Simulation summary

formula & space group & case & measured & theory & remark & result \\
\hline
ordered GaSn0.5Si0.5S3 & P1 & - & - & r²SCAN+rVV10 & - & energy above competing phases 18 meV/atom \\
NaPrF4 & P3 & - & NaPrF4 (alloy, P-6): formation enthalpy = -2290 kJ/mol (298 K, oxide melt solution calorimetry) & r²SCAN+rVV10 & - & formation energy -4.02 eV/atom \\
ZrGeP & P4/nmm & - & - & r²SCAN & - & bulk modulus 125 GPa \\
B1 strontium telluride & - & P = 4 GPa & - & r²SCAN & - & volume 34.3 Å³/atom \\
Sc2Zn5Na2S9 & P3m1 & temperature: 300 & - & r²SCAN & - & share of the heat-carrying phonons' scattering that is by four-phonon collisions at 300 K by the Boltzmann equation in r2SCAN 9 %; free path beyond which half of the heat is carried at 300 K by the Boltzmann equation in r2SCAN 25.9 nm \\
CoCsO2 & I-42d & - & - & HSE06 & - & volume 18.0 Å³/atom \\
Li2MgO2 & P-3m1 & - & - & PBE+D3(BJ) & - & lowest optical phonon at the zone centre (negative if imaginary) 317.2 cm⁻¹; mean electronic relative permittivity 3.030; long-wavelength refractive index (mean over directions) 1.741; birefringence (extraordinary less ordinary index) 0.011 \\
Sc2InC & R-3m & - & - & isotropic Eliashberg theory in PBEsol & - & superconducting temperature by isotropic Eliashberg theory 0.0 K \\
SnSi4C5 & I-4m2 & +1.5% biaxial strain in the (100) plane & - & GFN1-xTB (tight binding) & - & mean electron effective mass 0.45 m_e \\
ordered ZrS0.5Se1.5 & P3m1 & - & - & GFN1-xTB (tight binding) & doubtful: it relaxed to a cell whose proportions differ from the given one's by over 8% & elastic constant C33 68.74 GPa; elastic constant C44 4.49 GPa; Poisson's ratio (Hill average) 0.361 \\
ordered Cd0.25Zn0.75S0.75Se0.25 & Cm & - & - & r²SCAN & - & static dielectric constant 8.9 \\
BiLi3BrCl5 & P1 & - & - & PBEsol & - & formation energy -1.48 eV/atom \\
Sb3AsO6 & R-3m & - & - & r²SCAN+rVV10 & - & density 5.31 g/cm³; energy above competing phases 9 meV/atom; cohesive energy 4.26 eV/atom \\
GaIn2Sb2As & Imm2 & - & - & PBEsol & - & lowest optical phonon at the zone centre (negative if imaginary) 36.06 cm⁻¹ \\
ordered Si0.5Sn0.5 & Fm-3m & - & - & PBEsol & - & formation energy 0.26 eV/atom \\
CrGaO3 & R3c & double counting: following, kelvin: 600 & - & PBEsol+DMFT at 600 K & - & magnetic ions' share of the states at the poorer edge of the gap by DMFT, taken as 0 if there is no gap or a wide band sets it 82 %; mean lasting moment of the Cr atoms by DMFT 2.9 μB \\
CsCl-type rhodium aluminide & - & - & - & r²SCAN & - & volume 13.2 Å³/atom \\
Eu2BrF3 & P-3m1 & - & - & r²SCAN+rVV10 & - & volume 17.9 Å³/atom \\
TlICl & R-3m & - & - & r²SCAN+rVV10 & - & volume 43.2 Å³/atom \\
Rb & Im-3m & +1.6% biaxial strain in the (001) plane & - & PBEsol & doubtful: the k-mesh, or the interpolation on it, may be too coarse & energy relative to the unstrained cell -0.559 meV/atom; mean in-plane stress, positive in tension -0.013 GPa \\
RuTe2 & P21/m & - & RuTe2 (Pnnm): volume = 22.66 Å³/atom (diffraction) & r²SCAN+rVV10 & - & volume 24.3 Å³/atom \\
antiperovskite Sc3InB & Pm-3m & - & - & PBEsol & - & phonon-limited resistivity at 300 K 106.5 μΩ cm \\
Ba3Tm2S6 & R-3c & - & - & HSE06 & 4f levels left out & theoretical least direct gap 3.32 eV \\
B2 ruthenium aluminide & Pm-3m & P = 12 GPa & - & PET-OMAD-S (machine-learned potential) & without LO-TO splitting & highest zone-center phonon frequency 352 cm-1 \\